Simulation summary

- Hf1 Mo1 Sn1 [I4mm, #107]: DFT-r2SCAN bulk modulus B0 156 GPa
- Ni3 Sc2 Si1 [R-3m, #166]: DFT-r2SCAN bulk modulus B0 157 GPa
- FeOCl [Pmmn]: rVV10 bulk modulus B0 44 GPa [measured: bulk modulus = 45 GPa (FeOCl type, 6 K, XRD equation of state)]
- Bi3 Rh2 Sr3 [Cmcm, #63]: r2SCAN+rVV10 bulk modulus B0 56 GPa
- In1 Y1 Zn1 [P6₃mc, #186]: DFT-r2SCAN bulk modulus B0 71 GPa
- Nb8Mo [I4/mmm]: DFT-r2SCAN bulk modulus B0 182 GPa
- Ca1 Ni5 P2 [Immm, #71]: DFT-r2SCAN bulk modulus B0 147 GPa
- Au3 In8 Ni1 [Pm-3m, #221]: PET-OMAD-S (machine-learned potential) bulk modulus B0 72 GPa